Computed values

compound, space group, case, functional, result, expt.
NaBa4Sb3O12, Im-3m, at 600 K, DFT (r2SCAN), phonon thermal conductivity (κph) 1.9 W m-1 K-1; κL (isotopically pure) 1.9 W m-1 K-1; phonon thermal conductivity for a grain size of 100 nm 1.7 W m-1 K-1; lattice contribution to the thermal diffusivity 0.70 mm²/s; volumetric specific heat at constant volume 2.73 MJ/(m³ K); anharmonic phonon line width in % of frequency (heat-capacity-weighted average) 6.1, -
OsSbSe, P2_1/c, absolute temperature 300 K, DFT (r2SCAN), κL along a 22 W m-1 K-1; lattice thermal conductivity κl in the b direction 19 W m-1 K-1; lattice thermal conductivity along the c axis 21 W m-1 K-1, -
barium magnesium niobium oxide (Ba3MgNb2O9), P-3m1, absolute temperature 600 K, DFT (r2SCAN), κL along a 2.9 W m-1 K-1; lattice thermal conductivity κl in the b direction 2.9 W m-1 K-1; lattice thermal conductivity along the c axis 2.6 W m-1 K-1, -
tungsten selenide (WSe2), P-6m2, absolute temperature 300 K, r2SCAN+rVV10, κL along a 57 W m-1 K-1; lattice thermal conductivity κl in the b direction 57 W m-1 K-1; lattice thermal conductivity along the c axis 1.4 W m-1 K-1, "WSe2 (P63/mmc): thermal conductivity = 40 W/(m K) (in the basal plane, 295 K, time-domain thermoreflectance), thermal conductivity = 2.2 W/(m K) (along c, 295 K, time-domain thermoreflectance)"